DFT results

Formula & Symmetry & Case & experiment & Theory & Remark & Result \\
\hline
Ag1 Bi1 Sr1 & R-3m, rhombohedral & (11-20)-oriented surface, 7.5 Å thick film & - & DFT-PBEsol & - & mean distance to the closest neighbouring atom 3.030 Å; slab thickness between the outermost nuclei 5.702 Å; shortest interatomic distance d$_{min}$ 2.841 Å \\
Cu1 Ga1 Mn1 S3 & Cm, monoclinic & - & - & r2SCAN and HSE06 & signs depend on the cell's orientation & e$_{11}$ 0.14 C/m2; e$_{12}$ -0.05 C/m2; e$_{13}$ -0.07 C/m2; e$_{15}$ 0.02 C/m2; e$_{24}$ 0.08 C/m2; e$_{26}$ -0.09 C/m2 \\
Ca3Mn2AmO8 & P4mm & - & - & r2SCAN+U & - & local magnetic moment on Am 5.30 μB \\
Ba1 Ga3 Pt1 & I4mm, tetragonal & - & - & DFT (LDA) & - & volume per atom 21 Å³/atom \\
Mn3 Ni2 Pd1 Pt2 & Pmmm, orthorhombic & - & - & DFT (LDA) & doubtful: it includes the strain energy of another functional's geometry & ΔE$_{f}$ 0.0 eV/atom \\
amorphous ZrO2 & - & I on O's site, mean over sites & - & hybrid DFT (HSE06) & this method missed its lab check; a learned potential made the glass; only 2 of 6 sites gave a value & unrelaxed charge transition level from E$_{VBM}$, -1 → 0 in the -1 geometry 3.99 eV; vertical trap depth below the conduction band edge for q = -1 → 0 1.26 eV \\
Cu2 Te1 Y2 & P-6m2, hexagonal & - & - & DFT (r2SCAN) & - & plasma frequency ω$_{p}$ 3.3 eV; rms Fermi velocity √⟨v_F²⟩ 0.39 ×10⁶ m/s; total density of states at E$_{F}$ (spin up + spin down) 0.62 per eV per atom; dimensionless electron–phonon coupling (EPC) strength λ 0.42; transport electron-phonon coupling constant 0.45; phonon energy ħω where cumulative λ$_{tr}$(ω) reaches λ$_{tr}$/2 11 meV \\
polar orthorhombic HfO$_{2}$ & Pca2$_{1}$, orthorhombic & B dopant on an O site, 4a (0.13, 0.43, 0.36) & - & r2SCAN with HSE06 band edges & further charges may be stable & acceptor ionization energy (0/-) 4.18 eV; E$_{c}$ − ε(0/-) 1.90 eV; ε(-/3-) − E$_{v}$ 4.45 eV; E$_{c}$ − ε(-/3-) 1.63 eV \\
SrCaPd5As2 & P4/mmm & - & - & DFT (r2SCAN) & - & CIE L* 75; CIELAB a* -1; b* value 3; CIELAB chroma C* 3 \\
Sr2WN3 & P-1 & - & - & DFT (r2SCAN) & - & Sr-projected ⟨ω$_{ph}$⟩ 129 cm-1; W-projected ⟨ω$_{ph}$⟩ 185 cm-1; N-projected ⟨ω$_{ph}$⟩ 458 cm-1 \\
P2 S6 Ti1 & Fdd2, orthorhombic & - & - & G0W0@r2SCAN, before the exciton & - & calculated QP gap E$_{g}$ (G₀W₀, no e–h interaction) 2.62 eV \\
In2Al5As4Sb3 & R3m & - & - & N12 & without LO-TO splitting & highest optical phonon frequency at Γ 376 cm-1 \\
Mo3B2 & P4/mbm & - & - & DFT (r2SCAN) & - & Mo-projected ⟨ω$_{ph}$⟩ 201 cm-1; B-projected ⟨ω$_{ph}$⟩ 524 cm-1 \\
WSe$_{2}$ (0001) on DyCl$_{3}$ (001), coincidence cell 3 & - & - & - & r2SCAN+rVV10 & - & ideal work of separation (W$_{sep}$) 0.202 J/m^2; minimum atom–atom distance between film and substrate 3.56 Å; interfacial dipole energy 0.0107 eV \\
NiInCr4S8 & F-43m & - & - & DFT (r2SCAN) & - & second-order elastic constant C$_{11}$ 138 GPa; second-order elastic constant C$_{12}$ 64.3 GPa; second-order elastic constant C$_{44}$ 44.5 GPa \\
La2MgPd4P3 & P-4m2 & - & - & DFT (r2SCAN) & - & second-order elastic constant C$_{11}$ 175 GPa; second-order elastic constant C$_{12}$ 67.0 GPa; second-order elastic constant C$_{13}$ 101 GPa; second-order elastic constant C$_{33}$ 135 GPa; second-order elastic constant C$_{44}$ 44.1 GPa; second-order elastic constant C$_{66}$ 44.1 GPa \\
Sr6CuRu2O12 & C2/m & at 300 K & - & DFT (r2SCAN) & - & third- to second-order force ratio F$_{3}$/F$_{2}$ in percent at classical thermal displacements 16; four-phonon percentage of the total scattering rate of heat-carrying phonons 19 \\
Nb3Se4 & P63/m & - & band gap 0 eV (Nb3Te4 type, a metal, no gap) & hybrid DFT (HSE06) & - & calculated band gap E$_{g}$ 0.0 eV \\
C$_{6}$H$_{4}$N$_{2}$O$_{4}$ & P2$_{1}$/c, monoclinic & under 3 GPa pressure & - & r2SCAN+D3(BJ) & - & electron effective mass 2.21 m0 \\
ZnSb2O6 & C2/m & at 15 GPa & ZnSb2O6 (P42/mnm) at ambient pressure: volume 11.19 Å³/atom (diffraction) & PET-OMat-S (machine-learned potential) & - & volume per atom 11 Å³/atom \\
P-4m2 HgCdTe2(001) [zincblende (100)] on F-43m AgI(100) & - & - & - & r2SCAN+rVV10 & - & ideal work of adhesion 0.99 J/m^2; d$_{min}$ across the interface 2.72 Å; dipole at the interface -0.29 eV \\
beta-TaON & P2$_{1}$/c, monoclinic & (100)-oriented surface, top layer O, then Ta, from the bulk band edges & - & hybrid DFT (HSE06) & - & E$_{vac}$ − E$_{CBM}$ 4.8 eV \\
K2GeF6 & P-3m1 & As on Ge's site, in the growth that favours it most & - & r2SCAN with HSE06 band edges & further charges may be stable & ΔH$_{f}$ (E$_{F}$ = E$_{VBM}$ + E$_{g}$/2) -0.38 eV \\
Na4Sn2Si3O12 & R-3c & - & - & DFT (r2SCAN) & - & 298 K rms displacement ⟨u_c²⟩^(1/2) of oxygen atoms 0.104 Å; u$_{rms}$,⊥c(O, 298 K) 0.108 Å \\